Simulation summary

At the DFT-HSE06 level, Br6CdCrK in P312 (+0.5% isotropic strain within the (0001) plane) shows a lattice constant a of 6.955 Å, a lattice constant c of 7.245 Å, a density of 3.736 g/cm³, a mean distance to the nearest neighbour of 2.646 Å, a shortest distance from Br to its first shell of neighbours of 2.525 Å and a longest distance from Br to its first shell of neighbours of 2.788 Å.
According to DFT-r2SCAN, ordered Zr0.5Ti0.5AsSe in Imm2 has a lattice constant a of 3.593 Å, a lattice constant b of 5.159 Å, a lattice constant c of 12.56 Å, a density of 6.374 g/cm³, a mean distance to the nearest neighbour of 2.612 Å and a mean distance from Se to its 4 nearest neighbours of 2.724 Å.
At the DFT-r2SCAN level, Ge5Se12Sn in C2 ([100] axis strained uniaxially by +2%) shows a lattice constant a of 12.70 Å, a lattice constant b of 7.285 Å, a lattice constant c of 13.66 Å, a density of 4.237 g/cm³, a mean distance to the nearest neighbour of 2.380 Å and a shortest distance from Sn to its first shell of neighbours of 2.550 Å.
According to HSE06+D3, CdCl2 in R-3m has a lattice constant a of 3.834 Å and a lattice constant c of 17.233 Å. In the lab, it shows a = 3.846, c = 17.479 Å.
According to r²SCAN+rVV10, Bi2Ge2S2Te3 in R3m has a lattice constant a of 4.127 Å, a lattice constant c of 51.79 Å, a density of 6.586 g/cm³ and a mean distance to the nearest neighbour of 2.827 Å.
According to DFT-r2SCAN, Cd replacing Mg in LaMgY in I4mm (sublattice concentration 1/9) has a lattice constant a of 3.836 Å, a lattice constant c of 12.90 Å, a mean distance from the doped site to its 12 nearest neighbours of 3.506 Å and a change in volume per atom of -0.342 %.
According to DFT-PBEsol, SrRuIrO6 in P312 has a lattice constant a of 5.262 Å, a lattice constant c of 5.110 Å, a density of 6.462 g/cm³ and a mean distance to the nearest neighbour of 1.999 Å.
According to DFT-HSE06, Se replacing Te (site 5 of 7) in Cd4Hg3Te7 in C2 (sublattice concentration 1/14) has a lattice constant a of 6.537 Å, a lattice constant b of 45.66 Å, a lattice constant c of 4.623 Å, a mean distance from the doped site to its 4 nearest neighbours of 2.697 Å and a change in volume per atom of -1.376 %.
According to DFT-r2SCAN, perovskite O3TiY has a lattice constant a of 5.709 Å, a lattice constant b of 7.596 Å and a lattice constant c of 5.308 Å. In experiments on it, a = 5.679 Å (293 K, diffraction, on the paper's own axes).
At the DFT-PBEsol level, Ag2Mn in C2/m (+1% isotropic strain within the (010) plane) shows a lattice constant a of 9.089 Å, a lattice constant b of 3.871 Å, a lattice constant c of 5.716 Å, a density of 9.428 g/cm³, a mean distance to the nearest neighbour of 2.761 Å and a shortest distance from Ag to its first shell of neighbours of 2.789 Å.
According to DFT-r2SCAN, Nb2W5 in R-3m (+0.5% isotropic strain within the (0001) plane) has a lattice constant a of 4.548 Å, a lattice constant c of 19.34 Å, a density of 15.89 g/cm³, a mean distance to the nearest neighbour of 2.734 Å, a shortest distance from Nb to its first shell of neighbours of 2.780 Å and a longest distance from Nb to its first shell of neighbours of 2.809 Å.
According to DFT-r2SCAN, Al substituting for Sn in Sr3In2Sn2 in Immm (1 in 10) has a lattice constant a of 4.624 Å, a lattice constant b of 4.998 Å, a lattice constant c of 20.66 Å, a mean distance from the doped site to its 2 nearest neighbours of 2.702 Å and a change in volume per atom of -0.218 %.
At the MS2 level, CsLu7S11 in Cmce shows a lattice constant a of 15.241 Å, a lattice constant b of 13.304 Å and a lattice constant c of 18.729 Å. In experiments on CsLu7S11 (Cmce), a = 15.228, b = 13.357, c = 18.777 Å (293 K, diffraction, on the paper's own axes).
According to DFT-r2SCAN, AgPd2Sn in Fm-3m has a lattice constant a of 6.442 Å, a density of 10.91 g/cm³ and a mean distance to the nearest neighbour of 2.790 Å.
According to DFT-PBEsol, Zn3S2Se in P63mc (at 6 GPa) has a lattice constant a of 3.755 Å, a lattice constant c of 18.57 Å, a density of 4.968 g/cm³, a mean distance to the nearest neighbour of 2.286 Å, a shortest distance from S to its first shell of neighbours of 2.262 Å and a longest distance from S to its first shell of neighbours of 2.287 Å.
According to DFT-r2SCAN, Cu substituting for Sn in ilmenite CdSnO3 in R-3 (1 in 8) has a lattice constant a of 5.437 Å, a lattice constant c of 14.99 Å, a mean distance from the doped site to its 6 nearest neighbours of 1.973 Å and a change in volume per atom of -1.605 %.
According to SCAN, BLiO2 in P2_1/c has a lattice constant a of 5.820 Å, a lattice constant b of 4.343 Å, a lattice constant c of 6.374 Å and a cell angle β of 115.24 degrees. Measurements on BLiO2 (P21/c) find a = 5.853, b = 4.346 Å (monoclinic, infinite BO2 chains, single crystal, P2_1/c setting, single-crystal XRD, on the paper's own axes).
At the DFT-r2SCAN level, Zr replacing Y in AlCSc2Y in P4/mmm (sublattice concentration 1/8) shows a lattice constant a of 4.532 Å, a lattice constant c of 4.800 Å, a mean distance from the doped site to its 2 nearest neighbours of 2.293 Å and a change in volume per atom of -1.204 %.
According to HSE06+D3, millerite (NiS) (remark: D3 may have made this false) has a lattice constant a of 9.712 Å and a lattice constant c of 3.118 Å. Experimentally, NiS (R3m) has a = 9.61 Å (millerite, X-ray powder diffraction).
According to r²SCAN+D3(BJ), C8H7BrO2 in P-1 (at 2 GPa) has a lattice constant a of 6.873 Å, a lattice constant b of 7.224 Å, a lattice constant c of 7.553 Å, a density of 2.143 g/cm³, a mean distance to the nearest neighbour of 1.184 Å and a shortest distance from C to its first shell of neighbours of 1.079 Å. Experiment gives C8H7BrO2 (P-1) a = 7.11, b = 7.747, c = 7.835 Å (single crystal, 173 K, single-crystal X-ray diffraction, on the paper's own axes).
At the DFT-r2SCAN level, AuPt2Y3Zn3 in P-62m shows a lattice constant a of 7.317 Å, a lattice constant c of 3.841 Å, a density of 9.790 g/cm³, a mean distance to the nearest neighbour of 2.786 Å and a shortest distance between two atoms of 2.689 Å.
At the DFT-PBEsol level, AlFeGa in Pmmm shows a lattice constant a of 2.660 Å, a lattice constant b of 4.039 Å, a lattice constant c of 4.080 Å, a density of 5.778 g/cm³ and a mean distance to the nearest neighbour of 2.424 Å.
According to r²SCAN0, NaGe3P3 in Pmc21 has a lattice constant a of 3.607 Å, a lattice constant b of 8.409 Å and a lattice constant c of 10.409 Å. As measured, it has a = 3.628, b = 8.407, c = 10.332 Å (93 K, diffraction, on the paper's own axes).
At the DFT-r2SCAN level, post-perovskite GeMgO3 (-1% isotropic strain within the (001) plane) shows a lattice constant a of 2.782 Å, a lattice constant b of 9.242 Å, a lattice constant c of 6.961 Å, a density of 5.378 g/cm³, a mean distance to the nearest neighbour of 1.924 Å and a shortest distance from Ge to its first shell of neighbours of 1.899 Å. In the lab, unstrained GeMgO3 (ilmenite, R-3) shows a density of 4.97 g/cm³.